First-principles data

Crystal & Symmetry & Case & Functional & Result & measured \\
\hline
Cs2 Ge3 Te8 Zn1 & P212121 & - & HSE06 hybrid DFT & lattice constant a 8.268 Å; lattice constant b 14.097 Å; c 18.997 Å & a = 8.134, b = 13.114, c = 18.826 Å (293 K, diffraction, on the paper's own axes) \\
Ba5In4Te4S7 & Imm2 & - & BLYP & lattice constant a 4.503 Å; lattice constant b 40.949 Å; c 7.664 Å & a = 4.376, b = 39.11, c = 7.345 Å (293 K, diffraction, on the paper's own axes) \\
ScIrGa & Pnma & - & r2SCAN meta-GGA & lattice constant a 6.383 Å; lattice constant b 4.254 Å; c 7.493 Å & - \\
GeSi7 & P1 & - & r2SCAN meta-GGA & lattice constant a 3.868 Å; lattice constant b 8.633 Å; c 10.22 Å & - \\
BaAg2As2 & I4/mmm & +0.8% uniaxial strain along [001] & r2SCAN meta-GGA & lattice constant a 4.558 Å; c 11.35 Å; crystallographic density Dx 7.086 g/cc; average nearest-neighbor distance 2.841 Å; d_min(Ba–first shell) 3.479 Å; longest center-to-vertex distance in the Ba coordination polyhedron 3.639 Å & unstrained BaAg2As2 (I4/mmm): a = 4.603, c = 10.867 Å (single crystal, 295 K, single-crystal and powder X-ray diffraction) \\
Mn1 O3 Sr2 & Immm & -0.5% uniaxial strain along [010] & r2SCAN meta-GGA & lattice constant a 3.581 Å; lattice constant b 3.874 Å; c 12.70 Å; crystallographic density Dx 5.242 g/cc; average nearest-neighbor distance 2.138 Å; d_min(O–first shell) 1.937 Å & - \\
CO2 & Pbcn & at 1 GPa & HSE06+D3 & lattice constant a 4.688 Å; lattice constant b 6.194 Å; c 5.762 Å; crystallographic density Dx 1.747 g/cc; average nearest-neighbor distance 1.161 Å; d_min(O–first shell) 1.161 Å & CO2 (cubic, Pa-3) at ambient pressure: density = 1.56 g/cm³ (194 K) \\
Nb6 V1 & R-3 & - & r2SCAN meta-GGA & lattice constant a 12.20 Å; c 2.829 Å; crystallographic density Dx 8.317 g/cc; average nearest-neighbor distance 2.779 Å; d_min(Nb–first shell) 2.779 Å; longest center-to-vertex distance in the Nb coordination polyhedron 3.324 Å & - \\